{"formula": "Ba5Rh2O9", "sg": "P321", "xc": "r²SCAN", "remark": "may be too low, without LO-TO splitting", "highest phonon frequency [cm-1]": 593}
{"formula": "perovskite samarium manganite", "xc": "r2SCAN+U", "highest phonon frequency [cm-1]": 658, "highest longitudinal phonon frequency at gamma [cm-1]": 658, "mean phonon frequency [cm-1]": 329, "Debye temperature of the mean phonon frequency [K]": 631, "widest phonon gap [cm-1]": 0, "zero point energy [meV/atom]": 61.2}
{"formula": "Mn2CoSn", "sg": "Imm2", "xc": "r²SCAN", "highest phonon frequency [cm-1]": 266, "mean phonon frequency [cm-1]": 161, "Debye temperature of the mean phonon frequency [K]": 308, "widest phonon gap [cm-1]": 0, "zero point energy [meV/atom]": 29.9, "isochoric specific heat at 298 K [J/(g K)]": 0.329}
{"formula": "Hg2CdS3", "sg": "Cmc2_1", "xc": "r2SCAN+rVV10", "highest phonon frequency [cm-1]": 296, "mean phonon frequency [cm-1]": 157, "Debye temperature of the mean phonon frequency [K]": 300, "widest phonon gap [cm-1]": 73, "zero point energy [meV/atom]": 29.1, "isochoric specific heat at 298 K [J/(g K)]": 0.230}
{"formula": "LuTiO3Cl", "sg": "C2/m", "xc": "r²SCAN", "highest phonon frequency [cm-1]": 814, "highest longitudinal phonon frequency at gamma [cm-1]": 813, "mean phonon frequency [cm-1]": 326, "Debye temperature of the mean phonon frequency [K]": 626, "widest phonon gap [cm-1]": 0, "zero point energy [meV/atom]": 60.7}
{"formula": "La2TiVO6", "sg": "P2_1/c", "xc": "r2SCAN+U", "highest phonon frequency [cm-1]": 659, "mean phonon frequency [cm-1]": 318, "Debye temperature of the mean phonon frequency [K]": 611, "widest phonon gap [cm-1]": 53, "zero point energy [meV/atom]": 59.2, "isochoric specific heat at 298 K [J/(g K)]": 0.424}
{"formula": "Lu2ZrO5", "sg": "Cmcm", "xc": "r²SCAN", "highest phonon frequency [cm-1]": 775, "highest longitudinal phonon frequency at gamma [cm-1]": 775, "mean phonon frequency [cm-1]": 331, "Debye temperature of the mean phonon frequency [K]": 635, "widest phonon gap [cm-1]": 0, "zero point energy [meV/atom]": 61.6}
{"formula": "scandium zirconate (Sc4Zr3O12)", "sg": "P-1", "xc": "r²SCAN", "highest phonon frequency [cm-1]": 755, "highest longitudinal phonon frequency at gamma [cm-1]": 755, "mean phonon frequency [cm-1]": 367, "Debye temperature of the mean phonon frequency [K]": 704, "widest phonon gap [cm-1]": 0, "zero point energy [meV/atom]": 68.2}
{"formula": "Tl6TeO6", "sg": "R-3", "xc": "r²SCAN", "highest phonon frequency [cm-1]": 634, "mean phonon frequency [cm-1]": 210, "Debye temperature of the mean phonon frequency [K]": 403, "widest phonon gap [cm-1]": 60, "zero point energy [meV/atom]": 39.1, "isochoric specific heat at 298 K [J/(g K)]": 0.196}
{"formula": "ScAlIrO6", "sg": "P-31c", "xc": "r²SCAN", "highest phonon frequency [cm-1]": 758, "mean phonon frequency [cm-1]": 413, "Debye temperature of the mean phonon frequency [K]": 793, "widest phonon gap [cm-1]": 26, "zero point energy [meV/atom]": 76.8, "isochoric specific heat at 298 K [J/(g K)]": 0.444}
{"formula": "manganese(II) molybdate (MnMoO4)", "sg": "I-4", "xc": "r2SCAN+U+rVV10", "highest phonon frequency [cm-1]": 973}
{"formula": "diantimony trisulfide (Sb2S3)", "sg": "C2/m", "xc": "r2SCAN+rVV10", "highest phonon frequency [cm-1]": 352, "highest longitudinal phonon frequency at gamma [cm-1]": 352, "mean phonon frequency [cm-1]": 172, "Debye temperature of the mean phonon frequency [K]": 330, "widest phonon gap [cm-1]": 0, "zero point energy [meV/atom]": 32.0, "lab value": "Sb2S3 (orthorhombic, Pnma): Debye temperature = 310 K"}
{"formula": "potassium cuprate(III) (KCuO2)", "sg": "Cmcm", "xc": "r²SCAN", "highest phonon frequency [cm-1]": 727, "highest longitudinal phonon frequency at gamma [cm-1]": 727, "mean phonon frequency [cm-1]": 320, "Debye temperature of the mean phonon frequency [K]": 614, "widest phonon gap [cm-1]": 106, "zero point energy [meV/atom]": 59.5}
{"formula": "Mg6NiCrO8", "sg": "P4/mmm", "xc": "r2SCAN+U", "remark": "has imaginary modes; may be too low, without LO-TO splitting", "highest phonon frequency [cm-1]": 678}
{"formula": "double perovskite dicesium sodium yttrium hexachloride", "xc": "r2SCAN+rVV10", "highest phonon frequency [cm-1]": 314, "highest longitudinal phonon frequency at gamma [cm-1]": 314, "mean phonon frequency [cm-1]": 126, "Debye temperature of the mean phonon frequency [K]": 242, "widest phonon gap [cm-1]": 33, "zero point energy [meV/atom]": 23.5}
{"formula": "Al2BiP", "sg": "I-42d", "xc": "r2SCAN+rVV10", "highest phonon frequency [cm-1]": 445, "highest longitudinal phonon frequency at gamma [cm-1]": 445, "mean phonon frequency [cm-1]": 235, "Debye temperature of the mean phonon frequency [K]": 451, "widest phonon gap [cm-1]": 31, "zero point energy [meV/atom]": 43.7}
{"formula": "K4Fe2O5", "sg": "P2_1/c", "xc": "r2SCAN+U", "highest phonon frequency [cm-1]": 711, "highest longitudinal phonon frequency at gamma [cm-1]": 711, "mean phonon frequency [cm-1]": 266, "Debye temperature of the mean phonon frequency [K]": 509, "widest phonon gap [cm-1]": 133, "zero point energy [meV/atom]": 49.4}
{"formula": "SrGa2SnO6", "sg": "R-3", "xc": "r²SCAN", "highest phonon frequency [cm-1]": 649, "highest longitudinal phonon frequency at gamma [cm-1]": 649, "mean phonon frequency [cm-1]": 352, "Debye temperature of the mean phonon frequency [K]": 675, "widest phonon gap [cm-1]": 12, "zero point energy [meV/atom]": 65.5}
{"formula": "divanadium pentoxide (V2O5)", "sg": "Fdd2", "xc": "r²SCAN", "highest phonon frequency [cm-1]": 1105, "highest longitudinal phonon frequency at gamma [cm-1]": 1105}
{"formula": "CaNi2F6", "sg": "P-31m", "xc": "r2SCAN+U", "highest phonon frequency [cm-1]": 519, "highest longitudinal phonon frequency at gamma [cm-1]": 519, "mean phonon frequency [cm-1]": 276, "Debye temperature of the mean phonon frequency [K]": 529, "widest phonon gap [cm-1]": 0, "zero point energy [meV/atom]": 51.3}
{"formula": "B2 zirconium cobalt", "xc": "r²SCAN", "highest phonon frequency [cm-1]": 239, "mean phonon frequency [cm-1]": 162, "Debye temperature of the mean phonon frequency [K]": 311, "widest phonon gap [cm-1]": 0, "zero point energy [meV/atom]": 30.1, "isochoric specific heat at 298 K [J/(g K)]": 0.315, "lab value": "Debye temperature = 347 K (polycrystal, from elastic constants, from ultrasonic elastic moduli at 3 K)"}
{"formula": "BaBi2F8", "sg": "C2/m", "xc": "r²SCAN", "highest phonon frequency [cm-1]": 456, "highest longitudinal phonon frequency at gamma [cm-1]": 431, "mean phonon frequency [cm-1]": 196, "Debye temperature of the mean phonon frequency [K]": 375, "widest phonon gap [cm-1]": 14, "zero point energy [meV/atom]": 36.4}
{"formula": "Ta2Ru3Sn2", "sg": "R3m", "xc": "r²SCAN", "highest phonon frequency [cm-1]": 279, "highest longitudinal phonon frequency at gamma [cm-1]": 279, "mean phonon frequency [cm-1]": 168, "Debye temperature of the mean phonon frequency [K]": 322, "widest phonon gap [cm-1]": 0, "zero point energy [meV/atom]": 31.2}
{"formula": "NASICON-type TlTi2(PO4)3", "xc": "r²SCAN", "highest phonon frequency [cm-1]": 1218, "mean phonon frequency [cm-1]": 477, "Debye temperature of the mean phonon frequency [K]": 915, "widest phonon gap [cm-1]": 309, "zero point energy [meV/atom]": 88.7, "isochoric specific heat at 298 K [J/(g K)]": 0.508}
{"formula": "Mg3In", "sg": "P63/mmc", "xc": "r²SCAN", "highest phonon frequency [cm-1]": 258, "mean phonon frequency [cm-1]": 156, "Debye temperature of the mean phonon frequency [K]": 299, "widest phonon gap [cm-1]": 0, "zero point energy [meV/atom]": 29.0, "isochoric specific heat at 298 K [J/(g K)]": 0.504}
{"formula": "K2Mo2O7", "sg": "P-1", "xc": "r²SCAN", "highest phonon frequency [cm-1]": 962, "highest longitudinal phonon frequency at gamma [cm-1]": 958, "mean phonon frequency [cm-1]": 350, "Debye temperature of the mean phonon frequency [K]": 672, "widest phonon gap [cm-1]": 165, "zero point energy [meV/atom]": 65.2}
{"formula": "CaPdF4", "sg": "I4/mcm", "xc": "r²SCAN", "highest phonon frequency [cm-1]": 572, "highest longitudinal phonon frequency at gamma [cm-1]": 567, "mean phonon frequency [cm-1]": 267, "Debye temperature of the mean phonon frequency [K]": 511, "widest phonon gap [cm-1]": 32, "zero point energy [meV/atom]": 49.6}